{"compound": "hexagonal barium aluminate", "space_group": "P6₃, No. 173", "system": "Alᵢ defect", "method": "HSE06 hybrid DFT", "transition level above valence band (+3/+1) [eV]": 4.28, "transition level below conduction band (+3/+1) [eV]": 1.52, "transition level above valence band (+1/0) [eV]": 4.99, "transition level below conduction band (+1/0) [eV]": 0.81}
{"compound": "C₈H₁₆CuF₆N₄O₄V", "space_group": "P2/c, No. 13", "method": "r2SCAN+rVV10", "remark": "has imaginary modes; without LO-TO splitting", "highest zone-center phonon [cm⁻¹]": 3727}
{"compound": "Na3Th2NpN6", "space_group": "C2/m", "method": "r2SCAN shifted to the HSE06 gap", "refractive index at 589 nm (perpendicular to the ab plane)": 2.34, "refractive index at 589 nm (along a)": 2.84, "refractive index at 589 nm (along b)": 2.85}
{"compound": "Th₂S₅", "space_group": "Pbcn, No. 60", "system": "As_S defect, Wyckoff position 8d at (0.1, 0.4, 0.15)", "method": "DD-RSH-CAM", "remark": "further charges may be stable", "transition level above valence band (+3/0) [eV]": 0.53, "transition level below conduction band (+3/0) [eV]": 2.27, "transition level above valence band (0/-1) [eV]": 0.68, "transition level below conduction band (0/-1) [eV]": 2.12}
{"compound": "SrGa₂Si₂", "space_group": "P-3m1, No. 164", "method": "DFT (PBEsol)", "lowest optical phonon at the zone centre (negative if imaginary) [cm⁻¹]": 27.42}
{"compound": "PbSb2O6-type CaSb2O6", "space_group": "P-31m", "method": "HSE06 hybrid DFT", "electronic permittivity": 3.25, "refractive index": 1.80, "birefringence": 0.177, "reflectance below the gap": 0.082, "electronic polarisability [Å³ per formula unit]": 12.3}
{"compound": "vanadium monoxide", "space_group": "Pmmn, No. 59", "system": "temperature: 300, mass of: O, mass: 32.0", "method": "Boltzmann equation in the hybrid HSE06, with O's mass set to 32", "remark": "without scattering by spins", "lattice thermal conductivity along b at 300 K by the Boltzmann equation in HSE06, with one element's mass changed [W/(m K)]": 61.16, "lattice thermal conductivity along c at 300 K by the Boltzmann equation in HSE06, with one element's mass changed [W/(m K)]": 52.41}
{"compound": "CrNi₁₅Sb₄", "space_group": "P4/mmm, No. 123", "method": "r2SCAN meta-GGA", "mean Bader basin volume (Cr) [Å³]": 10.0, "mean Bader basin volume (Ni) [Å³]": 11.4, "mean Bader basin volume (Sb) [Å³]": 16.1}
{"compound": "K3Au5Tl", "space_group": "Imma", "method": "r2SCAN meta-GGA", "shear modulus [GPa]": 16.8, "Young's modulus [GPa]": 44.6, "Poisson ratio": 0.33, "density [g/cm³]": 9.14, "hydrostatic bulk modulus [GPa]": 42.8, "universal anisotropy index": 0.65}
{"compound": "BaTi(AsO₄)₂", "space_group": "C2/m, No. 12", "method": "r2SCAN shifted to the HSE06 gap", "onset of direct absorption at 1 per μm [eV]": 4.81, "theoretical onset above band gap [eV]": 0.46, "onset of direct absorption at 10 per μm [eV]": 5.11, "direct absorption at 589 nm [per μm]": 0.00, "efficiency of an ideal solar cell 0.5 μm thick by direct absorption [%]": 0.0}
{"compound": "SrPd₂O₆", "space_group": "P-31m, No. 162", "method": "r2SCAN meta-GGA", "remark": "doubtful: two programs disagree under PBEsol", "formation energy [eV per atom]": -0.96}
{"compound": "SnNb₃O₆", "space_group": "P6₃/mcm, No. 193", "method": "r2SCAN meta-GGA", "permittivity at 633 nm (ε1)": 9.2, "permittivity at 633 nm (ε2)": 2.1}
{"compound": "Na₅GeAs₃", "space_group": "P2₁/c, No. 14", "method": "r2SCAN meta-GGA", "elastic constant (C44) [GPa]": 15.9, "elastic constant (C55) [GPa]": 16.5, "elastic constant (C66) [GPa]": 20.7, "elastic constant (C15) [GPa]": -2.0, "elastic constant (C25) [GPa]": 1.1, "elastic constant (C35) [GPa]": 5.1}
{"compound": "RbAc₃Pt₈", "space_group": "R3m, No. 160", "method": "r2SCAN meta-GGA", "bulk modulus [GPa]": 128}
{"compound": "LaCu₂O₄", "space_group": "I4₁/a, No. 88", "method": "DFT (PBEsol)", "lowest optical phonon at the zone centre (negative if imaginary) [cm⁻¹]": 128.6}
{"compound": "RhCuSi", "space_group": "Pnma, No. 62", "method": "DFT (PBEsol)", "magnetic moment [μB per atom]": 0.00}
{"compound": "TaNbW", "space_group": "Cmcm, No. 63", "method": "r2SCAN meta-GGA", "quadrupole coupling size (Nb) [MHz]": 4.96, "highest NQR line (Nb) [MHz]": 0.813, "field gradient Vzz (W) [×10²¹ V/m²]": 1.02, "field gradient's asymmetry (W)": 0.04}
{"compound": "BaNiCuGe₂", "space_group": "I-4m2, No. 119", "method": "r2SCAN meta-GGA", "mean Bader charge (Ba) [e]": 1.29, "mean Bader charge (Ni) [e]": -0.25, "mean Bader charge (Cu) [e]": -0.15, "mean Bader charge (Ge) [e]": -0.44}
{"compound": "bismuth(III) sulfate", "space_group": "C2/c, No. 15", "method": "r2SCAN meta-GGA", "electron density of states mass [m_e]": 3.7, "effective density of conduction states at 300 K [per cm³]": 1.8e+20, "distance to the next conduction band [eV]": 0.03, "hole mass [m_e]": 4.7, "hole density of states mass [m_e]": 8.7, "effective density of valence states at 300 K [per cm³]": 6.5e+20}
{"compound": "BaCuInSe₃", "space_group": "Cmcm, No. 63", "method": "r2SCAN+rVV10", "electrons per atom (filled shells, Ba 5p)": 6.0, "band centre from the valence band top (filled shells, Ba 5p) [eV]": -13.17, "electrons per atom (filled shells, Cu 3d)": 9.8, "band centre from the valence band top (filled shells, Cu 3d) [eV]": -1.57, "electrons per atom (filled shells, In 5s)": 1.0, "band centre from the valence band top (filled shells, In 5s) [eV]": -6.36}
{"compound": "KCaVCl₆", "space_group": "P-31c, No. 163", "method": "r2SCAN+U+rVV10", "electron density of states mass [m_e]": 4.5, "effective density of conduction states at 300 K [per cm³]": 2.4e+20, "distance to the next conduction band of its spin [eV]": 0.00, "distance to the conduction bottom of the other spin [eV]": 1.22, "hole mass [m_e]": 13, "hole density of states mass [m_e]": 9.0}
{"compound": "PtSiGe", "space_group": "P4/nmm, No. 129", "system": "superlattice with a 1 + 1 repeat", "method": "HSE06 hybrid DFT", "density of states within about 0.4 eV of the Fermi level [states/eV per atom]": 0.274}
{"compound": "PaNbMoO₆", "space_group": "P-31c, No. 163", "method": "r2SCAN+U", "theoretical least direct gap [eV]": 0.23, "theoretical band gap with spin-orbit coupling [eV]": 0.22}
{"compound": "C₄H₁₄CdCl₂N₂O₅S", "space_group": "P2₁, No. 4", "method": "r2SCAN+rVV10", "volume [Å³ per atom]": 9.8, "expt.": "volume 10.19 Å³/atom (293 K, diffraction)"}